compound; space group; case; method; result; measured
BaMg2NiGa; P4/mmm; -; r2SCAN; bulk modulus 47 GPa; -
SrCaTe2; P4/mmm; at a temperature of 300 K; r2SCAN+rVV10; "third- to second-order force ratio F3/F2 in percent at classical thermal displacements 19; four-phonon percentage of the total scattering rate of heat-carrying phonons 12; Wigner coherence term as a percentage of total κL 1"; -
Sn2VSe5S; Cm; -; MS-PBEl; calculated bandgap 0.00 eV; -
Yb2CdPb; Fm-3m; -; r2SCAN; "absorption cross section per unit volume of a small sphere in water from 400 to 700 nm 14 μm²/μm³; absorption cross section per unit volume of a small sphere in water from 700 to 1350 nm 4.5 μm²/μm³"; -
Sr2PtNpO6; C2/m; -; r2SCAN; "E_hull 47 meV per atom; cohesive energy per atom 5.76 eV per atom; D_calc 7.78 g cm⁻³; spin-orbit-corrected formation energy per atom -2.725 eV per atom"; -
YCu4Zn2; I4/mmm; -; r2SCAN+SOC; enthalpy of formation -0.24 eV per atom; -
BaPtSb; P-6m2; -; HSE06; calculated bandgap 0.00 eV; band gap = 0 eV (a metal, no gap)
CaLaPt2P2; P-3m1; -; r2SCAN; "R at λ = 450 nm 30 %; R at λ = 550 nm 33 %; R at λ = 633 nm 44 %; R at λ = 650 nm 47 %"; -
BaGe2Br6; C2/m; -; HSE06; calculated bandgap 2.68 eV; -
Nb6RuSn; Pm-3; -; PBEsol; bulk modulus 199 GPa; -
Ti4CoPd3; P4/mmm; -; r2SCAN; bulk modulus 160 GPa; -
Sr5Sn3; I4/mcm; (112) surface, ending in Sr over 2 Sr; r2SCAN; WF 2.66 eV; -